Formula & Space group & Theory & Volume per atom [Å^3/atom] & measured \\
\hline
NaMn2SbS & P4mm & r2SCAN meta-GGA & 25.1 & - \\
CaLuNiH5 & I4mm & r2SCAN meta-GGA & 9.5 & - \\
Mg4Te3S & I-42m & HSEsol & 30.0 & - \\
Mn3Br5 & P21/m & r2SCAN+U & 28.8 & - \\
CuCd2ScTe4 & R-3m & r2SCAN meta-GGA & 34.0 & - \\
(ClO2)SbF6 & Cmm2 & r2SCAN+rVV10 & 14.2 & (ClO2)SbF6 (P2/c): volume = 14.86 Å³/atom (100 K, diffraction) \\
CaMg7Ge4 & P-43m & DFT (PBEsol) & 22.5 & - \\
layered LiCrO2 & R-3m & r2SCAN meta-GGA & 8.7 & volume = 8.76 Å³/atom (diffraction) \\
Rb2NiP2 & Cmcm & r2SCAN+rVV10 & 26.2 & - \\
Lu2Be3Si3C6 & P31m & r2SCAN meta-GGA & 10.8 & - \\
YBe2 & P6/mmm & r2SCAN meta-GGA & 16.8 & - \\
CaB2O4 & C2/c & r2SCAN meta-GGA & 11.0 & CaB2O4 (Pccn): volume = 10.35 Å³/atom (diffraction) \\